First-principles data

Zr2Co3Ni intermetallic (space group R-3m), +1.5% biaxial strain in the (10-10) plane
functional: PET-OMAD-S (machine-learned potential)
cell volume per atom: 13.4 Å3/atom

Zr4MoPt intermetallic (space group F-43m)
functional: DFT (r2SCAN)
stiffness matrix element C11: 192 GPa
stiffness matrix element C12: 103 GPa
stiffness matrix element C44: 34.9 GPa

SnSiSe3 (space group P21/c)
functional: rVV10
bulk modulus K: 23 GPa

Y3Pd3Zn intermetallic (space group Cmcm)
functional: DFT (r2SCAN)
free-carrier plasma frequency: 3.12 eV
Fermi velocity vF (rms): 3.52 ×10⁵ m/s
figure of merit ρ0λ: 19.8 ×10⁻¹⁶ Ω m²
ωp,min: 1.94 eV
largest principal plasma frequency: 4.11 eV
ρ0λ along the best axis: 13.1 ×10⁻¹⁶ Ω m²

Zr2Cu3Zn4 (space group Fmmm)
functional: DFT (r2SCAN)
ΔEf: -0.17 eV/atom

Pt3Sn on AlGaN2(0001)
functional: r²SCAN with HSE06 band edges
remark: this method failed its lab check
Ec − EF at the interface: 2.13 eV
EF − Ev at the interface: 2.06 eV

BN (space group F-43m), holes
functional: HSE06 + SOC
Seebeck coefficient at 300 K and a carrier concentration of 1e+18 cm⁻³: 588 μV K⁻¹
Seebeck coefficient at 300 K and a carrier concentration of 1e+19 cm⁻³: 391 μV K⁻¹
Seebeck coefficient at 300 K and a carrier concentration of 1e+20 cm⁻³: 202 μV K⁻¹
Seebeck coefficient at 300 K and a carrier concentration of 1e+21 cm⁻³: 60 μV K⁻¹

strontium aluminum germanide SrAlGe (space group P63/mmc)
functional: DFT (r2SCAN)
nearest-neighbour bond length d(Al–Ge): 2.51 Å
nearest-neighbour bond length d(Sr–Al): 3.29 Å
nearest-neighbour bond length d(Sr–Ge): 3.31 Å

Al4(P2S6)3 (space group C2), substitutional O impurity at the S site (OS), site 4c at 0.08 0.02 0.76, in the growth that favours it most
functional: r²SCAN+rVV10 with HSE06 band edges
remark: further charges may be stable
formation energy for EF in the middle of the band gap: 0.68 eV

amorphous Sc0.8Si0.2O1.6 on Si
functional: r²SCAN with hybrid band edges
remark: a learned potential made the glass; this method failed its lab check
conduction-band edge of Sc0.8Si0.2O1.6 above that of Si: 2.011 eV
valence-band edge of Si above that of Sc0.8Si0.2O1.6: 3.358 eV

RhCuAl4 intermetallic (space group P4/mcc)
functional: DFT (r2SCAN)
cell volume per atom: 15.3 Å3/atom

CdAlAsS (space group R3m)
functional: DFT (r2SCAN)
ΔEf: -0.75 eV/atom

Ba8AgBi5 intermetallic (space group I-4), (001) surface plane, top layer a half-occupied layer of Ag, then 2 Ba, from the bulk band edges
functional: hybrid DFT (HSE06)
surface ionization potential: 3.21 eV

NaBa4Al2B8O18Br3 (space group P42nm)
functional: DFT (r2SCAN)
absolute value of the nuclear quadrupole coupling constant of barium: 49.7 MHz
highest Ba NQR frequency: 28.5 MHz
EFG tensor eigenvalue Vzz for Al: -0.50 ×10²¹ V/m²
Al-site field-gradient asymmetry parameter: 0.02
absolute value of the nuclear quadrupole coupling constant of aluminum: 1.79 MHz
highest Al NQR frequency: 0.537 MHz

ordered Ag2Si0.5Ge0.5Te3 (space group Cm)
functional: MACE-MPA-0 (machine-learned potential)
bulk modulus K: 33 GPa

Cr4O5F2 (space group C2221)
functional: r²SCAN+U+rVV10
ΔEf: -2.51 eV/atom

ordered K0.25Na0.25Li0.5Ge3P3 (space group Pm)
functional: r²SCAN+rVV10
bulk modulus K: 31 GPa

ordered In0.25Al0.75P (space group P-43m), substitutional Mg impurity at the In site (MgIn)
functional: r²SCAN with HSE06 band edges
acceptor ionization energy (−/0): 0.14 eV
(−/0) level's depth below the conduction band minimum: 2.27 eV

Ba3B2Ti3O12 (space group P-62m), +0.8% biaxial strain in the (0001) plane
functional: DFT-PBEsol
cell volume per atom: 12.7 Å3/atom
lab value: unstrained Ba3B2Ti3O12 (P-62m): volume 13.03 Å³/atom (diffraction)

Nb4Mo3Rh intermetallic (space group Pmmm)
functional: DFT (r2SCAN)
DOS at the Fermi level: 0.65 per eV per atom

lutetium molybdenum oxide Lu2MoO6 (space group P2/c), (21-1) surface plane
functional: r²SCAN+U
γ_surf: 0.96 J/m2

Ba2Ca12Ga7 intermetallic (space group P-6)
functional: DFT (r2SCAN)
average net Bader charge per Ba atom: 1.13 e
average net Bader charge per Ca atom: 1.24 e
average net Bader charge per Ga atom: -2.45 e

PtSnSe (space group Pca21), electrons
functional: HSE06 + SOC
maximum power factor divided by relaxation time at 300 K: 8.5 ×10¹⁰ W/(m K² s)
maximum power factor divided by relaxation time at 600 K: 27 ×10¹⁰ W/(m K² s)
maximum power factor divided by relaxation time at 900 K: 53 ×10¹⁰ W/(m K² s)

brannerite-type MgV2O6
functional: DFT (r2SCAN)
theoretical volume deformation potential of the band gap aV: 1.82 eV
theoretical rate of change of the minimum vertical gap with the natural logarithm of volume: 2.14 eV
bulk modulus under hydrostatic loading: 32.7 GPa